With r²SCAN, we obtain for CaSc2Co9 in R-3m a resistivity times mean free path along worst axis of 17.8 ×10⁻¹⁶ Ω m² and a spin polarisation of current of 62 %. With HSE06, we obtain for the Ga_N defect in ScGa7N8 in #8 (crystallographic site 2a located at 0.69, 0, 0.0) (remark: further charges may be stable) a transition level above valence band (-1/-2) of 3.17 eV and a transition level below conduction band (-1/-2) of 0.21 eV. Calculations on BaLaCdTaO6 in #8 with r²SCAN yield a mean Bader basin volume (Ba) of 22.0 Å³, a mean Bader basin volume (La) of 19.2 Å³, a mean Bader basin volume (Cd) of 13.7 Å³, a mean Bader basin volume (Ta) of 8.9 Å³ and a mean Bader basin volume (O) of 13.4 Å³. Calculations on Sr2Pt(OH)8 in P21/c with r²SCAN with spin–orbit coupling yield a valence spin splitting of 0.00 meV, a valence spin splitting coefficient α of 0.00 eV Å, a conduction spin splitting of 0.00 meV and a conduction spin splitting coefficient α of 0.00 eV Å. With r²SCAN+rVV10 with HSE06 band edges, we obtain for the Li_Cd defect in CdAlAsSe in #160 (remark: further charges may be stable) a unpaired electrons (charge 0) of 1 and a unpaired electrons (charge -1) of 0.00. Calculations on Y2GaRuO6 in #14 with r²SCAN yield a bulk modulus of 206 GPa. With r²SCAN+rVV10, we obtain for a-Si0.5N0.1H0.4 (1.798 g/cc) (remark: a learned potential made the glass; the alloy has partly unmixed) a Cahill-Pohl minimum thermal conductivity at 300 K of 0.99 W/(m K), a Cahill-Pohl minimum thermal conductivity at high temperature of 1.1 W/(m K), a longitudinal speed of sound of 5.55 km/s and a transverse speed of sound of 3.27 km/s. With r²SCAN+DMFT at 600 K with a fixed double counting, paramagnetic, we obtain for CrMn2SiC in Cmcm (double counting: fixed, bands: r2scan, kelvin: 600) a paramagnet's gap by DMFT of 0.0 eV, a paramagnet's largest lasting local moment along one axis by DMFT of 0.43 μB and a largest instantaneous local moment along one axis by DMFT of 1.96 μB. Calculations on Nb5Si2Sb in #140 with r²SCAN yield a reflectance (450 nm) of 47 %, a reflectance (550 nm) of 51 %, a reflectance (633 nm) of 51 % and a reflectance (650 nm) of 51 %. Measurements on CoAs2 (P21/c) find a volume of 15.42 Å³/atom (diffraction). With r²SCAN, we obtain for CoAs2 in P21/c a volume of 15.3 Å³ per atom. With r²SCAN+rVV10, we obtain for ZnBeTe2 in #122 (temperature: 300) a lattice thermal conductivity along c at 300 K by the Boltzmann equation in r2SCAN of 15.87 W/(m K) and a rise in the lattice thermal conductivity in r2SCAN with dispersion forces at 300 K with one isotope of each element of 5.9 %. With r²SCAN+rVV10, we obtain for CsKAs in R-3m a density of 3.67 g/cm³, an energy above competing phases of 26 meV/atom and a cohesive energy of 2.10 eV/atom. With r²SCAN, we obtain for TiPd2Al3 in #123 a resistivity times mean free path along worst axis of 16.4 ×10⁻¹⁶ Ω m². With r²SCAN+rVV10 with HSE06 band edges, we obtain for Im-3m W(110) on F-43m GaP(110) (remark: this method failed a lab check: a barrier's change between two metals on one substrate) an electron barrier of 0.86 eV and a hole barrier of 1.35 eV. Calculations on Ti3SnC2 MAX phase in P63/mmc with r²SCAN yield a plasma energy (a) of 4.2 eV and a plasma energy (c) of 3.5 eV. Calculations on CaPdSn in Pnma with r²SCAN yield a mean Bader basin volume (Ca) of 14.2 Å³, a mean Bader basin volume (Pd) of 26.7 Å³ and a mean Bader basin volume (Sn) of 27.1 Å³. With r²SCAN, we obtain for Sc2Rh2Ga3Ge in #8 a permittivity at 633 nm (ε1) of -2.3 and a permittivity at 633 nm (ε2) of 16. Calculations on La2Zn3In3 in Pmmm with r²SCAN yield a permittivity at 633 nm (ε1) of -17 and a permittivity at 633 nm (ε2) of 19. With r²SCAN+D3(BJ), we obtain for hexagonal Sb2Te in #164 (+3% biaxial strain parallel to (0001)) a lowest optical phonon at the zone centre (negative if imaginary) of 24.54 cm⁻¹. As measured, CaNi(AsO4)(OH) (P212121) has a density of 4.27 g/cm³ (nickelaustinite). With r²SCAN+U, we obtain for nickelaustinite (CaNi(AsO4)(OH)) a shear modulus of 54.4 GPa, a Young's modulus of 139 GPa, a Poisson ratio of 0.27, a density of 4.32 g/cm³, a hydrostatic bulk modulus of 101 GPa and a universal anisotropy index of 0.10. Calculations on quadruple perovskite PrMn7O12 in #12 with r²SCAN+U yield a mean Bader basin volume (Pr) of 15.4 Å³, a mean Bader basin volume (Mn) of 8.2 Å³ and a mean Bader basin volume (O) of 11.4 Å³. With r²SCAN+rVV10, we obtain for Ba3Ca2Sb4 in #12 a sunlight absorbed by an opaque piece of 67 %, a daylight through a 10 nm film of 37 %, a width of hyperbolic range of 0.00 eV and a mean interband ε2 from 800 to 2500 nm of 1.0. With r²SCAN, we obtain for MoCo2Pt in #123 an elastic constant C12 of 159.7 GPa, an elastic constant C13 of 180.9 GPa, an elastic constant C33 of 278.4 GPa, an elastic constant C44 of 171.5 GPa, a largest spin moment on one atom of 1.289 μB and a Poisson's ratio (Hill average) of 0.289. With r²SCAN+rVV10 with HSE06 band edges, we obtain for P63/mmc BaAgSb(0001) on C2/c Ta2O5(100) a valence offset (film less substrate) of 4.93 eV and a conduction offset (film less substrate) of 0.60 eV. Calculations on Ag2GeTeS2 in #36 with Meep, on r²SCAN+rVV10 with the gap of HSE06 yield an efficiency of a flat lens's zone at 532 nm of 10 %. Calculations on K2ZrAs2O6 in #164 with HSE06 yield a calculated least direct gap of 5.05 eV and a calculated band gap with spin-orbit coupling of 4.71 eV. Calculations on MnPtSbO6 in #15 (T/K = 600) with r²SCAN+U yield a frequency below which heat is carried (50%) of 81 cm-1 and a frequency below which heat is carried (90%) of 219 cm-1. Calculations on ScPdAgIn in #216 with r²SCAN yield a mean Bader charge (Sc) of 1.60 e, a mean Bader charge (Pd) of -1.10 e, a mean Bader charge (Ag) of -0.66 e and a mean Bader charge (In) of 0.16 e. Calculations on DyPdGe in #59 with r²SCAN yield a plasma frequency of 3.16 eV, a rms Fermi velocity of 4.87 ×10⁵ m/s, a resistivity times mean free path of 25.6 ×10⁻¹⁶ Ω m², a lowest plasma frequency of 2.62 eV, a highest plasma frequency of 3.78 eV and a resistivity times mean free path along best axis of 18.9 ×10⁻¹⁶ Ω m². Calculations on a HgGa2Se2S2(001) slab in #115 with r²SCAN+rVV10 yield a surface semilocal ionisation energy of 6.60 eV and a surface semilocal electron affinity of 6.02 eV. Calculations on the (100) surface of CrO2F2 in P21/c (ending in F over F and Cr) with r²SCAN+rVV10 yield a surface energy of 0.14 J/m². With r²SCAN, we obtain for LiCo5S8 in #216 a mean phonon frequency (Li) of 407 cm-1, a mean phonon frequency (Co) of 225 cm-1 and a mean phonon frequency (S) of 284 cm-1.